Calculated properties

compound	space group	case	functional	volume [Å³/atom]	experiment
V5RuGe2	P-4m2	under uniaxial strain of -2.4% in the [100] direction	r²SCAN	13.0	-
HfMoSe2Te2	P-6m2	-	LDA	23.3	-
CsAsN2	Fd-3m	-	N12-SX	16.9	-
RhCuZn2	Fm-3m	-	r²SCAN	12.9	-
TaPt3	Pm-3m	-	GGA-PBEsol	15.4	TaPt3 (Pmmn): volume 15.39 Å³/atom (diffraction)
PdIn	Pm-3m	-	SOGGA	16.9	-
HgBe3S2Se2	Pmm2	-	PET-OMat-S (machine-learned potential)	18.6	-
carbon disulphide (CS2)	Cmce	1 GPa	rVV10	22.6	-
Ru4Al3Si	Pmmm	-	SCAN+rVV10	12.7	-
B2AsP	P-4m2	(2,2) superlattice	GGA-PBEsol	12.6	-
V4Cr3Co	Pmmm	-	r²SCAN	12.4	-
CsZnCdBO3Cl2	R3	0.5 GPa	PET-OMat-S+D3(BJ) (machine-learned potential)	24.5	-
Ti3BN	P21/m	-	r²SCAN	11.7	-
HfTiP2	P63mc	-	r²SCAN	16.8	-
SiC	Imm2	+3% biaxial strain in the (001) plane	LDA	11.7	unstrained SiC (R3m): volume 10.33 Å³/atom (diffraction)
SrCdInGa2	I-4m2	-	r²SCAN	23.8	-
Sc3Al2N2	I4/mmm	-	r²SCAN	14.3	-
Ba4Bi3SnO12	R-3	-	r²SCAN+rVV10	15.8	-
TiGa7	Fm-3m	(001)-plane biaxial strain: +1%	MACE-MPA-0 (machine-learned potential)	17.2	-
CsLaSSe	R3m	-	r²SCANh	34.6	-
La2IrO5	I4/m	10 GPa	GGA-PBEsol	13.5	-
CsK2InAs2	Ibam	-	r²SCAN+rVV10	36.0	-
CsI2Cl	R-3m	-	TM	41.6	-
Sr2ScSbO6	P21/c	-	r²SCAN+rVV10	12.9	-
Rb2BaCd2Se4	C2/m	-	GGA-PBEsol	32.7	-
NaReN2	P63/mmc	-	r²SCAN+rVV10	10.3	-
magnesium tetraboride (MgB4)	Pnma	-	r²SCAN+rVV10	8.9	volume 9.04 Å³/atom (diffraction)
Ru2ZrSi	Fm-3m	-	r²SCAN	14.7	-
Sr2RhCoSi2	P-4m2	(001)-plane biaxial strain: +2.4%	GGA-PBEsol	23.0	-
MgY2ZrN4	I-42m	-	mBEEF	16.2	-
YAgGe2	P4/mmm	-	r²SCAN	19.8	-
Mn3Pt5	P2/m	-	GGA-PBEsol	14.2	-